When AsNi₂O₆Zn (P1) is calculated with r2SCAN+U, the distance to the next valence band of its spin is 0.31 eV.
When BiCuS₂ (Pnma) (at 3 GPa) is calculated with DFT-PBEsol, the lowest optical phonon at the zone centre (negative if imaginary) is 23.32 cm⁻¹, the mean lattice thermal conductivity at 300 K is 3.083 W/(m K) and the mean lattice thermal conductivity at 300 K with a single isotope of each element is 3.091 W/(m K). In the lab, BiCuS2 (Pnma) at ambient pressure shows a thermal conductivity of 0.5 W/(m K) (300 K).
We ran r2SCAN+U on CaF₉Mn₂Rb₃ (P3̄m1) and found that its formation energy is -3.3 eV/atom.
We ran DFT (r2SCAN) on palladium monosilicide (PdSi) (Pm3̄m) (at 3 GPa) and found that its density is 8.085 g/cm³, its mean distance to the nearest neighbour is 2.618 Å and its shortest distance from Pd to another atom is 2.618 Å. Experimentally, PdSi (Pnma) at ambient pressure has a density of 7.69 g/cm³.
When F4̄3m ZnSe(110) grown on R3m BaTiO₃(112̄0), lattice match 2 is calculated with r2SCAN+rVV10 with HSE06 band edges, the valence offset (film less substrate) is 1.86 eV and the conduction offset (film less substrate) is 0.539 eV.
When C₁₁H₁₈Cl₂N₄OPdS (P1̄) is calculated with hybrid DFT (HSE06), the computed band gap is 4.7 eV.
We ran DFT (r2SCAN) on F₆Fr₂KPd (I4/mmm) and found that its formation energy is -2.5 eV/atom.
We ran DFT-PBEsol on substitutional Ti on the Y site (site 2 of 2) in CaO₆Y₂Zr (R3) (1 in 8) and found that its computed widest gap near the Fermi level is 3.362 eV and its computed gap between filled and empty levels is 0.216 eV.
When AtSSb (Pnma) is calculated with r2SCAN+rVV10, the energy above hull is 0.0 meV/atom, the density is 6.42 g/cm³ and the formation energy with spin-orbit coupling is -0.265 eV/atom.
We ran DFT (r2SCAN) on a (110)-oriented surface of AgCs₂F₆Lu (Fm3̄m) (9.7 Å film) and found that its mean distance to the nearest neighbour is 2.336 Å, its distance between the film's outermost nuclei is 9.128 Å and its shortest distance between two atoms is 2.071 Å.
When TaSn₂ on a Ge(110) substrate is calculated with DFT (r2SCAN), the interface energy is 0.80 J/m².
When Cl₂Cs₂H₆O₆Te (P2₁/c) is calculated with DFT (r2SCAN), the field gradient Vzz (Cs) is 4.18 ×10²¹ V/m², the field gradient's asymmetry (Cs) is 0.69, the quadrupole coupling size (Cs) is 0.347 MHz, the highest NQR line (Cs) is 0.071 MHz, the field gradient Vzz (Te) is -5.09 ×10²¹ V/m² and the field gradient's asymmetry (Te) is 0.53.
We ran PET-OMat-S (machine-learned potential) on Ge₃S₃SeZn (R3m) (remark: doubtful: it relaxed to a cell whose proportions differ from the given one's by over 8%) and found that its lowest optical phonon at the zone centre (negative if imaginary) is 14.58 cm⁻¹.
We ran HSE06 + SOC on electron carriers in Al₂Ba₃P₄ (C2/c) and found that its highest power factor over relaxation time (300 K) is 8.8 ×10¹⁰ W/(m K² s), its highest power factor over relaxation time (600 K) is 24 ×10¹⁰ W/(m K² s) and its highest power factor over relaxation time (900 K) is 34 ×10¹⁰ W/(m K² s).
When Ba₃N₂O₁₂Si₆ (P3̄) is calculated with DFT (r2SCAN), the compliances at 0 K (S11 + S12) is 4.70 1/TPa, the compliances at 0 K (S13) is -1.27 1/TPa and the compliances at 0 K (S33) is 9.31 1/TPa.
We ran DFT-PBEsol on HfO₆Pt₂ (P3̄1m) and found that its elastic constant C33 is 217.8 GPa, its elastic constant C44 is 140.2 GPa, its Poisson's ratio (Hill average) is 0.317, its longitudinal speed of sound in a polycrystal is 5.704 km/s, its transverse speed of sound in a polycrystal is 2.951 km/s and its elastic Debye temperature is 439.2 K.
When trihafnium tetranitride (Hf₃N₄) (I4̄3d) is calculated with hybrid DFT (HSE06), the formation energy is -1.5 eV/atom.
When CoKO₂ (P4/nmm) (temperature: 300) is calculated with Boltzmann equation in PET-OMat, on a structure that the potential relaxed and DFT didn't, the share of the lattice thermal conductivity that is tunnelling between modes at 300 K by the Boltzmann equation in a learned potential is 3.00 %, the share of the heat-carrying phonons' scattering that is by four-phonon collisions at 300 K by the Boltzmann equation in a learned potential is 15.0 %, the free path beyond which half of the heat is carried at 300 K by the Boltzmann equation in a learned potential is 15.2 nm, the lattice thermal conductivity along a at 300 K by the Boltzmann equation in a learned potential is 7.86 W/(m K), the lattice thermal conductivity along b at 300 K by the Boltzmann equation in a learned potential is 7.86 W/(m K) and the lattice thermal conductivity along c at 300 K by the Boltzmann equation in a learned potential is 3.81 W/(m K).
When La₂P₃Y (I4/mmm) is calculated with r2SCAN+rVV10, the volume is 26 Å³/atom.
When BaCu₂SSe₃Si (P1) is calculated with DFT (r2SCAN) (remark: signs depend on the cell's orientation), the second-harmonic coefficient (d11) is -33.0 pm/V, the second-harmonic coefficient (d13) is 13.8 pm/V, the second-harmonic coefficient (d22) is 12.6 pm/V, the second-harmonic coefficient (d12) is -8.42 pm/V, the second-harmonic coefficient (d16) is -3.47 pm/V and the second-harmonic coefficient (d14) is 3.03 pm/V.
We ran DFT-PBEsol on In2Ga2AlAs5 (I-4m2) and found that its volume is 25 Å³/atom.
We ran r2SCAN+U on Co₃(PO₄)₂·H₂O (P2₁/c) and found that its shear modulus is 30.4 GPa, its Young's modulus is 80.1 GPa, its Poisson ratio is 0.32, its density is 3.58 g/cm³, its hydrostatic bulk modulus is 71.5 GPa and its universal anisotropy index is 0.21.
We ran DD-RSH-CAM on Al at an interstitial site in 2H-tungsten(IV) selenide (remark: further charges may be stable) and found that its zero phonon line (electron capture at charge +2) is 1.18 eV, its relaxation energy (electron capture at charge +2) is 0.05 eV, its emission peak if radiative (electron capture at charge +2) is 1.13 eV and its emission width at 300 K (electron capture at charge +2) is 0.11 eV.
We ran PET-MAD-S 1.6 (machine-learned potential) on AgPtSb (F4̄3m) and found that its lowest optical phonon at the zone centre (negative if imaginary) is 125.0 cm⁻¹.